## CsGd2CuTe4 (space group C2/m)
HSE06 results
calculated least direct gap: 1.07 eV

## monoclinic C<sub>4</sub>H<sub>6</sub>HgN<sub>8</sub>S<sub>2</sub> (space group P2<sub>1</sub>/c, no. 14)
HSE06 results
calculated least direct gap: 3.73 eV
calculated band gap with spin-orbit coupling: 3.72 eV
calculated least direct gap with spin-orbit coupling: 3.72 eV

## Cs3AsSe3 (space group P213)
HSE06+D3 results
calculated least direct gap: 2.94 eV
density: 4.29 g/cm³

## cubic CaIn<sub>2</sub>O<sub>4</sub> (calcium indate) (space group Fd-3m, no. 227)
HSE06 results
calculated least direct gap: 3.57 eV
calculated band gap with spin-orbit coupling: 3.56 eV
measured: CaIn2O4 (Pnma): band gap = 3.2 eV (powder, approximate, RuO2-loaded photocatalyst); CaIn2O4 (orthorhombic, Pnma): band gap = 3.88 eV (powder, diffuse reflectance)